Simulation summary

According to GW (G₀W₀@r2SCAN), PtCdSr3O6 (space group R-3c, no. 167) has a calculated smallest direct gap of 3.753 eV.

At the r²SCAN level, PtRh2Ni (space group P4/mmm, no. 123) shows a local magnetic moment on Ni of 1.04 μ_B, a local magnetic moment on Rh of 0.55 μ_B and a local magnetic moment on Pt of 0.25 μ_B.

According to r2SCAN+rVV10 with HSE06 band edges, P6_3/mmc WS2 (0001) grown on P6_3/mmc AgCoO2 (0001) has a valence-band edge of WS2 above that of AgCoO2 of 0.17 eV and a conduction-band edge of WS2 above that of AgCoO2 of -1.12 eV.

According to r²SCAN, a C_i center in Zr2Si (dizirconium silicide) (space group I4/mcm, no. 140) has a C–host binding energy for a single guest atom of -0.72 eV, a ΔV on adding one C atom of 10.2 Å3 and a C-induced change in net cell magnetic moment (one atom added) of 0.00 μ_B.

According to derived from AMSET without the carriers' screening of phonons (r2SCAN's bands fitted to HSE06's, with spin-orbit coupling), and from the phonons' Boltzmann equation (r2SCAN+rVV10), TlCuHfTe3 (space group Pnma) has a dimensionless figure of merit at 600 K, optimised over electron concentration, with the phonon thermal conductivity scaled from 300 K of 1.83.

At the r²SCAN level, Na2PbNpO6 (space group P21/c) shows a Vzz(Na) of -0.69 ×10²¹ V/m², an EFG asymmetry (Na) of 0.03, a magnitude of the Na quadrupole coupling constant of 1.74 MHz, a position of the highest-frequency peak in the sodium NQR spectrum of 0.869 MHz, a Vzz(Pb) of 5.03 ×10²¹ V/m² and an EFG asymmetry (Pb) of 0.86.

At the r2SCAN+U+rVV10 level, HgMnBr3 (space group C2/m) shows a cell volume per atom of 27.8 A^3/atom.

At the r2SCAN+U level, a substitutionally disordered alloy of Ni0.375Mg0.625O (space group Fm-3m, no. 225) shows a mean separation between nearest-neighbor nickel and oxygen atoms of 2.10 Å and a mean separation between nearest-neighbor magnesium and oxygen atoms of 2.09 Å.

At the r²SCAN level, Ca2YPt (space group P4mm) shows an imaginary dielectric function ε2 (interband only) at 0.5 eV of 51, an imaginary dielectric function ε2 (interband only) at 0.75 eV of 38, an imaginary dielectric function ε2 (interband only) at 1 eV of 28, an imaginary dielectric function ε2 (interband only) at 1.25 eV of 24, an imaginary dielectric function ε2 (interband only) at 1.5 eV of 15 and an imaginary dielectric function ε2 (interband only) at 2 eV of 8.4.

At the r2SCAN+rVV10 level, HgPuO8Te2 (space group C2/m, no. 12) shows an electron effective mass parallel to the layers of 5.4 mₑ, an electron effective mass mn* (density of states) of 13 mₑ, an electron effective density of states (Nc) at room temperature of 1.1e+21 per cm³, an energy separation to the next conduction band of the same spin of 0.23 eV, a hole eff. mass of 16 mₑ and an effective hole mass in the layer plane of 13 mₑ.

At the LDA level, a Pb_Si center in β-zirconium monosilicide (1/12 substitution) (remark: doubtful: it includes the strain energy of another functional's geometry) shows a ΔE_sub of 2.43 eV.

According to HSE06, S_As–V_As in CuAu-type In0.5Ga0.5As (ordered arrangement of the alloy atoms) has a net spin moment at charge +2 of 0 μ_B and a net spin moment at charge 0 of 0 μ_B.

According to r²SCAN, KCuPO4 (potassium copper phosphate) (space group Cmce, no. 64) has a cell volume per atom of 14.6 A^3/atom. Measurements on KCuPO4 (P21) find a volume of 14.19 Å³/atom (diffraction).

At the r²SCAN level, Al2TeS4 (space group I4/m, no. 87) shows a Vzz(Al) of -1.23 ×10²¹ V/m², an EFG asymmetry (Al) of 0.00, a magnitude of the Al quadrupole coupling constant of 4.35 MHz, a position of the highest-frequency peak in the aluminum NQR spectrum of 1.31 MHz, a Vzz(Te) of -147 ×10²¹ V/m² and an EFG asymmetry (Te) of 0.00.

According to r²SCAN, PdSe (space group P42/m) (at 600 K) has an a-axis lattice thermal conductivity of a single 100 nm grain of 3.0 W/mK, a lattice thermal conductivity along the b axis within a single 100 nm grain of 3.0 W/mK and a lattice contribution to the thermal conductivity along c within one grain of size 100 nm of 2.1 W/mK.

According to r²SCAN, Hf2K5F13 (space group C2/m, no. 12) (T = 300 K) has a Λ_median of heat-carrying phonons of 10 nm, a median phonon group velocity (heat-carrying modes) of 1.9 km/s and a median lifetime of the phonons responsible for heat conduction of 4.7 ps.

At the r2SCAN + SOC level, AcCN2I (space group P2_1/m, no. 11) shows a r2SCAN gap with SOC of 3.02 eV.

According to LDA, BaCu2AlS4 (space group I-42m) has a calculated Eg of 0.00 eV.

At the r²SCAN level, La2MgRu2 (space group C2/c) shows a Vzz(La) of 19.0 ×10²¹ V/m², an EFG asymmetry (La) of 0.17, a magnitude of the La quadrupole coupling constant of 94.6 MHz, a position of the highest-frequency peak in the lanthanum NQR spectrum of 20.2 MHz, a Vzz(Mg) of -2.11 ×10²¹ V/m² and an EFG asymmetry (Mg) of 0.88.

According to r2SCAN+rVV10, In2ScRbBr6 (space group R-3, no. 148) has a Vzz(Br) of -9.13 ×10²¹ V/m², an EFG asymmetry (Br) of 0.91, a magnitude of the Br quadrupole coupling constant of 68.2 MHz and a position of the highest-frequency peak in the bromine NQR spectrum of 38.5 MHz.

According to r2SCANh, Fe2GeO5 (space group P-1, no. 2) has a magnetization M of 0.00 Bohr magnetons per atom.

At the r²SCAN level, SnSc2 (space group Pnma, no. 62) shows a worst-axis ρ0λ of 60.6 ×10⁻¹⁶ Ω m² and a transport spin polarization Pt of 13 %.

At the r²SCAN level, Sn5Mn8Ti7 (space group Cmcm, no. 63) shows a density of 6.56 g cm⁻³, an energy relative to competing phases of 53 meV per atom, an energy of cohesion of 3.95 eV atom⁻¹ and an electronic DOS g(EF) of 0.68 per eV per atom.

According to r²SCAN, Ag3Sn2Ge3P6 (space group I-43m) (at 300 K) has a κL of 1.0 W/mK, a phonon thermal conductivity of the isotopically pure crystal of 1.1 W/mK, a phonon thermal conductivity for a grain size of 100 nm of 0.84 W/mK, a lattice contribution to the thermal diffusivity of 0.58 mm²/s, a CV/V of 1.80 MJ/(m³ K) and a heat-capacity-weighted anharmonic linewidth (% of frequency) of 2.8.